Simulation summary

formula, symmetry, system, functional, remark, result, experimental value
Mg2Ba3, #164, -, DFT (r2SCAN), -, partial DOS of Ba 5d states at E_F per eV and Ba atom 1.11, -
Pt3RhTi4, #6, -, DFT (r2SCAN), -, "ε″ (interband, 3 eV) 21; ε″ (interband, 5 eV) 13", -
Nb2CSb MAX phase, #194, -, DFT (PBEsol), -, density of states within about 0.2 eV of the Fermi energy 0.559 states/eV per atom; Hill-averaged shear modulus G_H 81.21 GPa; Hill-averaged Young's modulus 213.2 GPa; elastic tensor component C11 267.3 GPa; elastic tensor component C12 132.2 GPa; elastic tensor component C13 157.1 GPa, -
calomel (HgCl), -, -, r2SCAN+rVV10, -, direction-averaged hole mass m_h (harmonic mean) 1.209 m_0, -
CaNiAu, Imma, -, DFT (r2SCAN), -, single-crystal elastic constant C44 54.4 GPa; single-crystal elastic constant C55 47.4 GPa; single-crystal elastic constant C66 37.8 GPa, -
PbCdSe2, P3m1, -, hybrid DFT (HSE06), -, calculated band gap 1.41 eV, -
SrCsH2F, #123, -, DFT (LDA), -, minimum optical phonon frequency ω_min at the Γ point (imaginary modes negative) 26.17 1/cm; direction-averaged optical dielectric constant 3.184; n_∞ (orientational average) 1.784; birefringence n_∥ − n_⊥ relative to the optic axis -0.012, -
RhNiCaSi2, #119, -, DFT (r2SCAN), -, bulk modulus K 121 GPa, -
P-3m1 CaCd2Sb2(0001)/I4/mmm Sr3Ti2O7(001) heterojunction, -, -, r2SCAN+rVV10 with HSE06 band edges, -, valence band offset of CaCd2Sb2 with respect to Sr3Ti2O7 2.95 eV; conduction band offset of CaCd2Sb2 with respect to Sr3Ti2O7 0.0789 eV, -
beta-Ga2O3, #12, Cl–In defect pair (Cl_O–In_Ga), DFT (r2SCAN), -, lowest energy found at a separation of 3.53 Å relative to the nearest-neighbor pair (charge state +1) -0.20 eV; lowest energy found at a separation of 3.65 Å relative to the nearest-neighbor pair (charge state +1) -0.23 eV; lowest energy found at a separation of 4.4 Å relative to the nearest-neighbor pair (charge state +1) 0.00 eV, -
Co3Fe2, #166, "(0001) slab, 12.1 Å thick", WC, doubtful: it includes the strain energy of another functional's geometry, surface energy σ 2.97 J/m², -
In2AgAsTe2, #119, -, r2SCAN+rVV10, -, density ρ 5.85 g/cm³; decomposition energy (negative if stable) 12 meV atom⁻¹; E_coh 3.08 eV atom⁻¹, -
YSbSe3, #11, "Sb on the Se site (Sb_Se), on the 2e position, fractional coordinates 0.42, 0.25, 0.34", r2SCAN+rVV10 with HSE06 band edges, -, emission FWHM at room temperature for electron capture in charge state 0 0.26 eV, -
C14H8S4, P2/c, -, r2SCAN+rVV10, -, energy above the hull (EAH) 211 meV atom⁻¹; E_coh 5.23 eV atom⁻¹; density ρ 1.62 g/cm³, -
Im-3m Fe(110) on Pnma YScO3(001), -, -, r2SCAN+rVV10, -, closest atomic contact across the interface 2.04 angstrom; interface dipole barrier 2.56 eV, -
RuBa3O6, #14, (010) slab, DFT (r2SCAN), -, surface energy σ 0.63 J/m², -
Nb2TiCN2, #107, -, PET-OMAD-S (machine-learned potential), -, volume per atom 10.4 Å³/atom, -
Cu3TaNbO8, P1, -, r2SCAN+U, -, energy above the hull (EAH) 20 meV atom⁻¹; density ρ 6.57 g/cm³; formation energy per atom including spin-orbit coupling -2.026 eV atom⁻¹, -
MnAs2O6, #162, -, r2SCAN+U, -, volume per atom 10.5 Å³/atom, -
C17H19ClN2O3, #5, -, r2SCAN+rVV10, -, single-crystal elastic constant C11 21.8 GPa; single-crystal elastic constant C12 11.1 GPa; single-crystal elastic constant C13 15.3 GPa; single-crystal elastic constant C22 27.2 GPa; single-crystal elastic constant C23 19.5 GPa; single-crystal elastic constant C33 26.8 GPa, -
Kr, #194, -, HSE06+D3, -, lattice constant a 4.284 angstrom; c-axis lattice parameter 6.995 angstrom; density ρ 2.504 g/cm³; mean nearest-neighbor separation 4.284 angstrom; shortest Kr nearest-neighbour distance 4.284 angstrom; maximum first-shell bond length around krypton 4.284 angstrom, "Kr (P63/mmc): a = 4 Å (film, 26 K); Kr (solid, Fm-3m): density 3.09 g/cm³ (solidified gas)"
InAsS, #11, electrons as charge carriers, HSE06 with spin–orbit coupling, -, thermopower at room temperature for a doping level of 1e+20 cm⁻³ -57 uV/K; thermopower at room temperature for a doping level of 1e+21 cm⁻³ -46 uV/K, -
Ti4SiAsN2, P-6m2, -, DFT (r2SCAN), -, "optical dielectric constant (real part, 633 nm) 1.5; Im(ε) at 633 nm 28", -
Ti5Ni6Zn, Immm, -, DFT (r2SCAN), -, bare plasma frequency ω_pl 3.16 eV; rms electron group velocity at E_F 2.36 ×10⁵ m/s; figure of merit ρ_0λ 12.9 ×10⁻¹⁶ Ω m²; smallest intraband plasma frequency 2.72 eV; largest principal plasma frequency 3.49 eV; ρ × λ (best axis) 11.1 ×10⁻¹⁶ Ω m², -